{"compound": "LaZn₂GeC", "space_group": "Cmcm, #63", "method": "DFT-r2SCAN", "average volume per atom [Å^3/atom]": 17.5}
{"compound": "Cs2PuO2F4", "space_group": "C2/m", "method": "r2SCAN+U", "magnitude of the Pu spin magnetic moment with spin-orbit coupling [μB]": 1.53, "spin contribution to the total magnetic moment with SOC [μB per formula unit]": 1.87}
{"compound": "Zn₃Te₂Se", "space_group": "Cc, #9", "method": "r2SCAN+rVV10 and r2SCAN", "remark": "signs depend on the cell's orientation", "piezoelectric strain tensor component d31 [pC/N]": -0.2, "piezoelectric strain tensor component d32 [pC/N]": -0.3, "piezoelectric strain tensor component d33 [pC/N]": 0.6, "piezoelectric strain tensor component d35 [pC/N]": 0.0}
{"compound": "MgPt₅Ge", "space_group": "P4/mmm, #123", "method": "DFT-r2SCAN", "plasma energy ħω_p [eV]": 5.14, "r.m.s. Fermi speed [×10⁵ m/s]": 5.19, "ρλ [×10⁻¹⁶ Ω m²]": 10.9, "lowest plasma frequency ωp [eV]": 4.75, "maximum Drude plasma frequency [eV]": 5.33, "electrical resistivity times electron mean free path (ρ·λ) for transport along the best axis [×10⁻¹⁶ Ω m²]": 10.5}
{"compound": "Ba2In2O5", "space_group": "Ima2", "system": "+1% biaxial strain in the (001) plane", "method": "DFT-HSE06", "calculated minimum direct band gap [eV]": 2.125, "lab value": "Ba2In2O5 (Ima2): optical gap 2.94 eV (at an unstated temperature, by diffuse reflectance spectroscopy, on a polycrystal)"}
{"compound": "Co2HfAl", "space_group": "Fm-3m", "method": "DFT-r2SCAN", "remark": "metallic, and in good metals electrons carry most of the heat", "ratio of bulk to shear moduli (K/G)": 1.51, "longitudinal wave speed cL [km s⁻¹]": 5.59, "transverse speed of sound [km s⁻¹]": 3.32, "vm [km s⁻¹]": 3.67, "Debye temperature [K]": 457, "amorphous limit of the lattice thermal conductivity [W/(m·K)]": 1.2}
{"compound": "TiNb₂O₇", "space_group": "Cm, #8", "method": "DFT-r2SCAN", "first-neighbor distance r(Ti–O) [Å]": 1.74, "first-neighbor distance r(Nb–O) [Å]": 1.76}
{"compound": "Ag₅Zn₂Ga₂", "space_group": "P1̄, #2", "method": "DFT-r2SCAN", "width of the photon-energy range with hyperbolic dispersion [eV]": 0.00, "interband ε2 averaged over 800–2500 nm": 55}
{"compound": "Ru₂AlSn", "space_group": "P4/mmm, #123", "system": "Ru-99 Mossbauer data", "method": "DFT-r2SCAN", "isomer shift (IS) at the Ru site relative to Ru metal [mm/s]": -0.63, "quadrupole coupling eQV_zz at the Ru site [mm/s]": -0.14, "principal EFG component Vzz at the Ru site [×10²¹ V/m²]": -1.82, "EFG asymmetry (Ru)": 0.19}
{"compound": "LiHf₂Re", "space_group": "Fm3̄m, #225", "method": "DFT-r2SCAN", "bulk modulus [GPa]": 144}
{"compound": "La8Rh2IrPt", "space_group": "P2/m", "method": "DFT-r2SCAN", "ρλ product along the least favorable axis [×10⁻¹⁶ Ω m²]": 35.7}
{"compound": "HfNbIr₂", "space_group": "P4/mmm, #123", "method": "DFT-r2SCAN", "⟨V_Bader⟩(Hf) [Å^3]": 12.0, "⟨V_Bader⟩(Nb) [Å^3]": 13.1, "⟨V_Bader⟩(Ir) [Å^3]": 20.6}